## SrMnGe in P4/nmm
r2SCAN results
maximum local magnetic moment: 4.03 Bohr magnetons
J_s: 0.00 T
energy of the lowest non-ferromagnetic order relative to the ferromagnetic state: -279 meV per magnetic atom
experiment: ordered moment = 3.29 μB (powder, for Mn, neutron diffraction)

## Y-Ga-Al compound YGa2Al in No. 62
r2SCAN results
maximum ρλ over the transport axes: 70.3 ×10⁻¹⁶ Ω m²

## A-type La2O3, O–Ge defect pair (O_{i}–Ge_{La})
HSE06 results
remark: shallow levels aren't counted
most positive stable charge state: 3 e

## C16H17ClN2O4 in No. 2
r2SCAN+rVV10 results
enthalpy of formation: -0.24 eV atom⁻¹